Simulation summary

[r2SCAN with HSE06 band edges] Al2S3 [I41/amd], S on Al's site, site 16h at 0 0.02 0.67: number of unpaired electrons in the +1 charge state = 0.00, number of unpaired electrons in the 0 charge state = 1, number of unpaired electrons in the -1 charge state = 0.00
[HSE06 + spin-orbit coupling] BeGeSb2 [I-42d]: Seebeck coefficient along a at zero doping and T = 300 K = -7 μV/K, Seebeck coefficient along a at zero doping and T = 600 K = -1 μV/K, Seebeck coefficient along a at zero doping and T = 900 K = 1 μV/K, undoped thermopower at 300 K with ∇T along c = 248 μV/K, undoped thermopower at 600 K with ∇T along c = 173 μV/K, undoped thermopower at 900 K with ∇T along c = 137 μV/K
[r2SCAN+rVV10] In3NpCl7 [Cm]: saturation magnetization = 0.11 T
[r²SCAN] La5AgAu4 [P4/mmm]: Drude plasma frequency = 4.96 eV, rms electron group velocity at EF = 5.81 ×10⁵ m/s, electrical resistivity times electron MFP = 12.5 ×10⁻¹⁶ Ω m², smallest intraband plasma frequency = 4.44 eV, max. plasma freq. = 5.20 eV, product of bulk resistivity and mean free path (ρ0λ) along the optimal axis = 11.5 ×10⁻¹⁶ Ω m²
[r2SCAN+rVV10] RuO2(101)/Ru(0001) interface: work of separation W_sep = 3.14 J/m2, closest atomic contact across the interface = 1.93 Å, contact potential across the interface = 0.145 eV
[r²SCAN] Re/ZnS(110) interface: interfacial energy σ = 1.70 J/m2
[r²SCAN] Sc5ZrCo6 [Cmmm]: Sc 3d PDOS at EF (states/eV/Sc atom) = 0.27, Zr 4d PDOS at EF (states/eV/Zr atom) = 0.43, Co 3d PDOS at EF (states/eV/Co atom) = 0.16
[r²SCAN] KNaMg2Ge4O10F2 [C2/m]: lowest optical phonon frequency at Γ (imaginary shown as negative) = 61.76 1/cm
[G0W0 from r2SCAN] palmierite-type strontium orthovanadate: calculated G0W0 band gap = 6.16 eV; vs measured: band gap = 3.75 eV (powder, UV-vis diffuse reflectance)
[r2SCAN + spin-orbit coupling] hexagonal monocalcium aluminate, n-type conduction: maximum power factor per unit relaxation time (PF/τ) at 300 K = 2.8 ×10¹⁰ W/(m K² s), maximum power factor per unit relaxation time (PF/τ) at 600 K = 7.6 ×10¹⁰ W/(m K² s), maximum power factor per unit relaxation time (PF/τ) at 900 K = 14 ×10¹⁰ W/(m K² s)
[r²SCAN] Li4SrIn8 [I4/mmm]: reflectance at 450 nm = 72 %, reflectance at 550 nm = 70 %, reflectance at 633 nm = 71 %, reflectance at 650 nm = 71 %
[HSE06] Sc6ReO12 [R-3]: calculated lowest direct bandgap = 1.77 eV
[HISS+SOC] SnSe2 [R-3m]: calculated electronic band gap = 1.14 eV; vs measured: SnSe2 (phase not stated): band gap = 1.0 eV (single crystal, indirect)
[PBEsol] K3F2Br [Immm], +1.5% uniaxial strain parallel to [100]: V/N = 25.0 Å3/atom
[r²SCAN] TiWNi2Si2 [P2_1/m]: E_f = -0.62 eV atom⁻¹
[r²SCAN] ZrTi2Nb2N5 [P-6m2]: E_f = -1.67 eV atom⁻¹
[HSE06] SrSi2B2O8 [Pnma]: calculated electronic band gap = 7.46 eV
[r2SCAN with HSE06 band edges] digold trioxide (Au2O3) [Fdd2], O vacancy (V_{O}), Wyckoff position 8a at (0, 0, 0.06), chemical potentials set by the host's decomposition phases: ΔHf (EF = E_VBM + Eg/2) = 0.61 eV
[r²SCAN] LaAg5Ga2 [Immm]: reflectance at 450 nm = 56 %, reflectance at 550 nm = 65 %, reflectance at 633 nm = 71 %, reflectance at 650 nm = 72 %
[r²SCAN] Na6O(PO4)Br [F-43m]: mean Bader atomic volume of sodium = 9.5 Å3, mean Bader atomic volume of phosphorus = 2.9 Å3, mean Bader atomic volume of oxygen = 19.7 Å3, mean Bader atomic volume of bromine = 46.4 Å3
[r²SCAN] aluminum orthovanadate (AlVO4) [P-1]: shear elastic modulus = 60 GPa, Young's modulus = 155 GPa
[r²SCAN] Y4SnSeS2 [P2/m]: real part of the relative permittivity at 633 nm = 2.3, imaginary part of the dielectric function at 633 nm = 8.5
[r²SCAN] BaPdGe3 [Cmcm]: unsigned quadrupole coupling constant (QCC) of Pd = 31.1 MHz, highest-frequency Pd NQR line = 9.29 MHz
[r2SCAN+rVV10] Ba3Pb6Te2Se7 (10-12) surface [P-31m]: E_surf = 0.47 J/m2